At the r²SCAN+rVV10 level, NaErCl4 (space group P2/c) shows an rms vibrational amplitude of sodium along a single axis at T = 298 K of 0.166 Å, an rms vibrational amplitude of erbium along a single axis at T = 298 K of 0.130 Å and an rms vibrational amplitude of chlorine along a single axis at T = 298 K of 0.165 Å.
At the r2SCAN meta-GGA level, sinhalite (MgAlBO4) (for T = 300 K) shows a median free path ℓ of the phonons that carry heat of 46 nm, a median speed of heat-carrying phonons of 5.5 km s⁻¹ and a κ-weighted median phonon relaxation time of 7.1 ps.
At the HSE06 hybrid DFT level, RbKLi2Te2 (space group P4mm, no. 99) shows a calculated VBM–CBM gap of 3.22 eV.
According to MS2, PdInSb (space group P3m1) (remark: doubtful: it includes the strain energy of another functional's geometry) has a formation energy from the elements of -0.27 eV atom⁻¹.
At the DFT-LDA level, AlBrI2 (space group Cm) shows a lowest zone-centre optic mode frequency (negative when imaginary) of 35.70 cm⁻¹.
At the r2SCAN meta-GGA level, Li2CdO2 (space group P-3m1) shows a formation energy from the elements of -1.70 eV atom⁻¹.
At the r²SCAN with HSE06 band edges level, V_{Mg} in Cu2MgSiTeSe3 (space group Cm, no. 8) (remark: further charges may be stable) shows a (−2/−1) double acceptor level above the valence band of 0.35 eV and a (−2/−1) double acceptor level below the conduction band of 1.43 eV.
According to DFT-LDA, GeO2 (space group I41/amd, no. 141) has a volume per atom of 10.5 A^3/atom. Experiment gives GeO2 (P42/mnm) a volume of 9.26 Å³/atom (diffraction).